{"formula": "yttrium niobium palladium selenide (YNbPd2Se5)", "sg": "P4/mmm", "xc": "r²SCAN+rVV10", "E_form [eV/atom]": -0.88}
{"formula": "intermetallic Cr2In", "sg": "I4/mmm", "xc": "GAM", "E_form [eV/atom]": 0.40}
{"formula": "titanium tin oxide (Ti2SnO6)", "sg": "P321", "xc": "r²SCAN", "E_form [eV/atom]": -2.81}
{"formula": "WPd2Cd", "sg": "R-3m", "xc": "PET-OMAD-S (machine-learned potential)", "E_form [eV/atom]": -0.05}
{"formula": "intermetallic NbCoNi2", "sg": "Amm2", "xc": "r²SCAN", "E_form [eV/atom]": -0.20}
{"formula": "Au2GaBS4", "sg": "I-4", "xc": "GGA-PBEsol", "E_form [eV/atom]": -0.27}
{"formula": "potassium nickel fluoride (K2NiF6)", "sg": "Fm-3m", "xc": "HSE", "E_form [eV/atom]": -2.35, "measured": "formation enthalpy -1963 kJ/mol, or -2.261 eV per atom (at 298 K, by solution calorimetry)"}
{"formula": "ReMo3SSe7", "sg": "Pm", "xc": "PET-OMAD-S (machine-learned potential)", "remark": "doubtful: it includes the strain energy of another functional's geometry", "E_form [eV/atom]": -0.61}
{"formula": "Cd5Te4Se", "sg": "I-4", "xc": "r²SCAN+rVV10", "E_form [eV/atom]": -0.55}
{"formula": "La4GeSb", "sg": "P21/m", "xc": "r²SCAN", "E_form [eV/atom]": -0.86}
{"formula": "copper tungsten oxide (CuWO3)", "sg": "P4mm", "xc": "r²SCAN", "E_form [eV/atom]": -1.75}
{"formula": "magnesium zinc carbide (MgZnC)", "sg": "P4/nmm", "case": "m/n superlattice, m = 1, n = 1", "xc": "GGA-PBEsol", "E_form [eV/atom]": 0.45}